Calculated properties

With r2SCAN, we obtain for Ta₄Nb₂W₅ in P-1, #2 an energy above the convex hull of 46 meV/atom, an E_coh per atom of 7.73 eV per atom, a density of states at the Fermi level of 0.82 per eV per atom, a bare linear specific-heat coefficient γ_b of 21.2 mJ/(mol K²), a crystallographic density D_x of 16.34 g/cc and a formation energy E_f calculated with spin–orbit coupling (SOC) of -0.042 eV per atom. Calculations on ZrNi in Pmma, #51 with r2SCAN yield an energy above the convex hull of 75 meV/atom, an E_coh per atom of 5.55 eV per atom, a density of states at the Fermi level of 0.53 per eV per atom, a bare linear specific-heat coefficient γ_b of 2.48 mJ/(mol K²) and a crystallographic density D_x of 7.57 g/cc. Experiment gives ZrNi (B33 (CrB type), Cmcm) a cohesive energy of 5.88 eV per atom. Experiment gives ZrNi (CrB type, Cmcm) a Sommerfeld coefficient of 4 mJ/(mol K²). With r2SCAN, we obtain for GdIr2Si2 in P4/nmm an energy above the convex hull of 32 meV/atom, an E_coh per atom of 6.64 eV per atom, a density of states at the Fermi level of 0.41 per eV per atom, a bare linear specific-heat coefficient γ_b of 4.85 mJ/(mol K²), a crystallographic density D_x of 11.87 g/cc and a formation energy E_f calculated with spin–orbit coupling (SOC) of -1.112 eV per atom. With r2SCAN, we obtain for Ca4AlSn3 in I4/mcm an energy above the convex hull of 26 meV/atom, an E_coh per atom of 3.37 eV per atom, a density of states at the Fermi level of 0.12 per eV per atom, a bare linear specific-heat coefficient γ_b of 2.24 mJ/(mol K²), a crystallographic density D_x of 4.07 g/cc and a formation energy E_f calculated with spin–orbit coupling (SOC) of -0.655 eV per atom. With r2SCAN, we obtain for SmCo₃B₂ in P6/mmm, #191 an energy above the convex hull of 55 meV/atom, a density of states at the Fermi level of 0.34 per eV per atom, a bare linear specific-heat coefficient γ_b of 4.80 mJ/(mol K²), a crystallographic density D_x of 8.78 g/cc and a net magnetisation without the 4f contribution of 0.00 μB per formula unit. Calculations on LaNi₂SnN in Cmcm, #63 with r2SCAN yield an energy above the convex hull of 94 meV/atom, an E_coh per atom of 4.90 eV per atom, a density of states at the Fermi level of 0.55 per eV per atom, a bare linear specific-heat coefficient γ_b of 6.50 mJ/(mol K²), a crystallographic density D_x of 7.90 g/cc and a formation energy E_f calculated with spin–orbit coupling (SOC) of -0.641 eV per atom. Calculations on Fe₃Rh₄Ir₂ in C2/m, #12 with r2SCAN yield an energy above the convex hull of 84 meV/atom, an E_coh per atom of 5.64 eV per atom, a density of states at the Fermi level of 0.93 per eV per atom, a bare linear specific-heat coefficient γ_b of 19.80 mJ/(mol K²), a crystallographic density D_x of 13.24 g/cc and a formation energy E_f calculated with spin–orbit coupling (SOC) of -0.085 eV per atom. Calculations on Zn₅GaAl₂ in Pbam, #55 with r2SCAN yield an energy above the convex hull of 52 meV/atom, an E_coh per atom of 2.12 eV per atom, a density of states at the Fermi level of 0.28 per eV per atom, a bare linear specific-heat coefficient γ_b of 5.36 mJ/(mol K²) and a crystallographic density D_x of 6.16 g/cc. Calculations on RuZnSb₆ in C2/m, #12 with r2SCAN+rVV10 yield an energy above the convex hull of 95 meV/atom, an E_coh per atom of 3.18 eV per atom, a density of states at the Fermi level of 0.47 per eV per atom, a bare linear specific-heat coefficient γ_b of 8.80 mJ/(mol K²), a crystallographic density D_x of 7.07 g/cc and a formation energy E_f calculated with spin–orbit coupling (SOC) of -0.038 eV per atom. Calculations on SrPdZn2Sn in Imm2 with r2SCAN yield an energy above the convex hull of 134 meV/atom, an E_coh per atom of 2.90 eV per atom, a density of states at the Fermi level of 0.37 per eV per atom, a bare linear specific-heat coefficient γ_b of 4.30 mJ/(mol K²), a crystallographic density D_x of 6.70 g/cc and a formation energy E_f calculated with spin–orbit coupling (SOC) of -0.474 eV per atom. With r2SCAN, we obtain for Ni2InSe3 in P-3m1 an energy above the convex hull of 56 meV/atom, an E_coh per atom of 3.62 eV per atom, a density of states at the Fermi level of 0.31 per eV per atom, a bare linear specific-heat coefficient γ_b of 4.38 mJ/(mol K²) and a crystallographic density D_x of 6.82 g/cc. With r2SCAN, we obtain for BaPt₂SbAs in P2₁/m, #11 an energy above the convex hull of 0.0 meV/atom, an E_coh per atom of 4.67 eV per atom, a density of states at the Fermi level of 0.49 per eV per atom, a bare linear specific-heat coefficient γ_b of 5.75 mJ/(mol K²), a crystallographic density D_x of 10.57 g/cc and a formation energy E_f calculated with spin–orbit coupling (SOC) of -0.881 eV per atom. With r2SCAN+U, we obtain for Fe₂InO₄ in C2/m, #12 an energy above the convex hull of 49 meV/atom, a density of states at the Fermi level of 0.13 per eV per atom, a bare linear specific-heat coefficient γ_b of 2.10 mJ/(mol K²) and a crystallographic density D_x of 5.72 g/cc. Calculations on SrPtAgAl5 in Imm2 with r2SCAN yield an energy above the convex hull of 31 meV/atom, an E_coh per atom of 4.08 eV per atom, a density of states at the Fermi level of 0.26 per eV per atom, a bare linear specific-heat coefficient γ_b of 4.88 mJ/(mol K²), a crystallographic density D_x of 5.65 g/cc and a formation energy E_f calculated with spin–orbit coupling (SOC) of -0.535 eV per atom. With r2SCAN, we obtain for La₂CoN₃ in Immm, #71 an energy above the convex hull of 0.0 meV/atom, an E_coh per atom of 5.56 eV per atom, a density of states at the Fermi level of 0.25 per eV per atom, a bare linear specific-heat coefficient γ_b of 3.48 mJ/(mol K²) and a crystallographic density D_x of 7.10 g/cc. Calculations on Ca2LaPd4Ga2 in C2/m with r2SCAN yield an energy above the convex hull of 36 meV/atom, an E_coh per atom of 4.16 eV per atom, a density of states at the Fermi level of 0.49 per eV per atom, a bare linear specific-heat coefficient γ_b of 10.35 mJ/(mol K²) and a crystallographic density D_x of 6.82 g/cc. With r2SCAN+rVV10, we obtain for CrTaSe₅ in P2₁/m, #11 an energy above the convex hull of 0.0 meV/atom, an E_coh per atom of 4.40 eV per atom, a density of states at the Fermi level of 0.19 per eV per atom, a bare linear specific-heat coefficient γ_b of 3.08 mJ/(mol K²), a crystallographic density D_x of 6.91 g/cc and a formation energy E_f calculated with spin–orbit coupling (SOC) of -0.736 eV per atom. Calculations on CaAu₂Al in Pnma, #62 with r2SCAN yield an energy above the convex hull of 7 meV/atom, an E_coh per atom of 3.87 eV per atom, a density of states at the Fermi level of 0.32 per eV per atom, a bare linear specific-heat coefficient γ_b of 3.00 mJ/(mol K²), a crystallographic density D_x of 9.36 g/cc and a formation energy E_f calculated with spin–orbit coupling (SOC) of -0.758 eV per atom. With r2SCAN, we obtain for Pt₃In₂Sn₂ in C2/m, #12 an energy above the convex hull of 91 meV/atom, an E_coh per atom of 4.57 eV per atom, a density of states at the Fermi level of 0.34 per eV per atom, a bare linear specific-heat coefficient γ_b of 5.53 mJ/(mol K²), a crystallographic density D_x of 12.03 g/cc and a formation energy E_f calculated with spin–orbit coupling (SOC) of -0.488 eV per atom. With r2SCAN, we obtain for Ti₃VZn₄ in Pmmm, #47 an energy above the convex hull of 32 meV/atom, an E_coh per atom of 3.29 eV per atom, a density of states at the Fermi level of 0.47 per eV per atom, a bare linear specific-heat coefficient γ_b of 8.88 mJ/(mol K²) and a crystallographic density D_x of 6.31 g/cc. With r2SCAN+U, we obtain for RaYb₂Mn₂O₇ in I4/mmm, #139 an energy above the convex hull of 87 meV/atom, a density of states at the Fermi level of 0.81 per eV per atom, a bare linear specific-heat coefficient γ_b of 22.8 mJ/(mol K²) and a crystallographic density D_x of 8.80 g/cc. Calculations on Y2MgAg3 in P-3m1 with r2SCAN yield an energy above the convex hull of 13 meV/atom, an E_coh per atom of 3.38 eV per atom, a density of states at the Fermi level of 0.62 per eV per atom, a bare linear specific-heat coefficient γ_b of 8.70 mJ/(mol K²) and a crystallographic density D_x of 6.58 g/cc. Calculations on PdGaO2 in R-3m with r2SCAN yield an energy above the convex hull of 21 meV/atom, an E_coh per atom of 4.58 eV per atom, a density of states at the Fermi level of 0.11 per eV per atom, a bare linear specific-heat coefficient γ_b of 1.08 mJ/(mol K²) and a crystallographic density D_x of 7.66 g/cc. Calculations on In₂Bi in Fmmm, #69 with r2SCAN+rVV10 yield an energy above the convex hull of 75 meV/atom, an E_coh per atom of 2.56 eV per atom, a density of states at the Fermi level of 0.42 per eV per atom, a bare linear specific-heat coefficient γ_b of 2.97 mJ/(mol K²), a crystallographic density D_x of 8.68 g/cc and a formation energy E_f calculated with spin–orbit coupling (SOC) of 0.052 eV per atom. As measured, In2Bi (P63/mmc) has a Sommerfeld coefficient of 10.62 mJ/(mol K²) (at a low temperature, by relaxation calorimetry, on a polycrystal). Calculations on AgBiSn₂Se₄ in P2/m, #10 with r2SCAN+rVV10 yield an energy above the convex hull of 49 meV/atom, an E_coh per atom of 3.29 eV per atom, a density of states at the Fermi level of 0.08 per eV per atom, a bare linear specific-heat coefficient γ_b of 1.60 mJ/(mol K²), a crystallographic density D_x of 7.06 g/cc and a formation energy E_f calculated with spin–orbit coupling (SOC) of -0.334 eV per atom. Calculations on Ca₃Pd₄Sb₄ in Immm, #71 with r2SCAN yield an energy above the convex hull of 2 meV/atom, an E_coh per atom of 3.89 eV per atom, a density of states at the Fermi level of 0.37 per eV per atom, a bare linear specific-heat coefficient γ_b of 9.6 mJ/(mol K²), a crystallographic density D_x of 7.04 g/cc and a formation energy E_f calculated with spin–orbit coupling (SOC) of -0.901 eV per atom. With r2SCAN, we obtain for SrPd₂AsP in I4mm, #107 an energy above the convex hull of 15 meV/atom, an E_coh per atom of 4.12 eV per atom, a density of states at the Fermi level of 0.37 per eV per atom, a bare linear specific-heat coefficient γ_b of 4.40 mJ/(mol K²) and a crystallographic density D_x of 7.20 g/cc. Calculations on Ba₂SbTeSe₅ in Cmc2₁, #36 with r2SCAN+rVV10 yield an energy above the convex hull of 54 meV/atom, an E_coh per atom of 3.74 eV per atom, a density of states at the Fermi level of 0.11 per eV per atom, a bare linear specific-heat coefficient γ_b of 2.34 mJ/(mol K²), a crystallographic density D_x of 5.42 g/cc and a formation energy E_f calculated with spin–orbit coupling (SOC) of -1.152 eV per atom. With r2SCAN, we obtain for Mg₂AgIn in Pmm2, #25 an energy above the convex hull of 27 meV/atom, an E_coh per atom of 2.32 eV per atom, a density of states at the Fermi level of 0.27 per eV per atom, a bare linear specific-heat coefficient γ_b of 2.56 mJ/(mol K²) and a crystallographic density D_x of 5.58 g/cc. With r2SCAN, we obtain for ScPt₂Si₂ in P4/nmm, #129 an energy above the convex hull of 30 meV/atom, an E_coh per atom of 5.97 eV per atom, a density of states at the Fermi level of 0.51 per eV per atom, a bare linear specific-heat coefficient γ_b of 6.05 mJ/(mol K²), a crystallographic density D_x of 10.11 g/cc and a formation energy E_f calculated with spin–orbit coupling (SOC) of -1.014 eV per atom. With r2SCAN+rVV10, we obtain for AuInTe₄ in C2/m, #12 an energy above the convex hull of 58 meV/atom, an E_coh per atom of 2.90 eV per atom, a density of states at the Fermi level of 0.38 per eV per atom, a bare linear specific-heat coefficient γ_b of 5.40 mJ/(mol K²), a crystallographic density D_x of 7.89 g/cc and a formation energy E_f calculated with spin–orbit coupling (SOC) of -0.156 eV per atom. With r2SCAN, we obtain for Ba₅Ag₂Au₅ in C2/m, #12 an energy above the convex hull of 40 meV/atom, an E_coh per atom of 3.40 eV per atom, a density of states at the Fermi level of 0.47 per eV per atom, a bare linear specific-heat coefficient γ_b of 13.3 mJ/(mol K²), a crystallographic density D_x of 8.33 g/cc and a formation energy E_f calculated with spin–orbit coupling (SOC) of -0.636 eV per atom.